Simulation summary

orthorhombic LuHfB8 (Cmmm, No. 65) by r2SCAN -> net magnetization 0.00 μ_B/atom
antiperovskite Sr3NSb (Pm-3m, No. 221) by GW (G₀W₀@PBE) -> calculated minimum vertical band gap 0.511 eV [lab value: band gap = 1.15 eV (powder, diffuse reflectance)]
InMgBi (P4/nmm) by PBEsol -> elastic constant C44 2.65 GPa, ν (Hill average) 0.386
TiMoS2 (P-6m2) by phonons alone in r2SCAN, at 300 K -> electronic mean free path ℓ at T = 300 K calculated with r²SCAN 2.9 nm
Pd (Fm-3m) by r2SCAN -> electronic DOS in a window of about ±0.4 eV centered on the Fermi energy 1.711 states/eV per atom
orthorhombic TaCo2IrH (Pmma, No. 51) by r2SCAN -> largest atom-resolved magnetic moment 0.67 Bohr magnetons, volume magnetization μ0M 0.21 T, absolute value of the spin polarization at EF 82 %, energy of the lowest non-ferromagnetic order relative to the ferromagnetic state 18.9 meV per magnetic atom
cubic ordered Mg0.75Zn0.25O (Pm-3m, No. 221), biaxially strained by -2% in the (001) plane by PBEsol+D3(BJ) (remark: doubtful) -> hole effective mass mh* harmonically averaged over directions 0.748 m_0
orthorhombic NaLiSO4 (lithium sodium sulfate) (Pnma, No. 62) by r2SCAN -> high-frequency dielectric constant 2.22, minimum optical vibrational frequency -86 cm-1, highest phonon frequency at Γ with the non-analytical term correction 1232 cm-1
cubic TaWMoRh (F-43m, No. 216) by PBEsol -> lowest ω_opt(Γ) (< 0 if imaginary) 112.2 cm-1
rhombohedral CuInSe2 (copper indium diselenide) (R3m, No. 160), (11-20) facet, 8.2 Å thick film by PBEsol -> mean nearest-neighbor separation 2.416 Å, film thickness (nucleus to nucleus) 6.666 Å, minimum atomic pair distance r_min 2.311 Å
orthorhombic HF (hydrogen fluoride) (Cmc21, No. 36) by PBE -> D_calc 1.41 g/cm³, energy relative to competing phases -532 meV per atom, E_coh per atom 3.30 eV per atom [lab value: HF (solid, Cmc21): density = 1.653 g/cm³ (179.4 K)]
rhombohedral Co3V3S8 (R-3m, No. 166) by r2SCAN -> calculated direct band gap 0.07 eV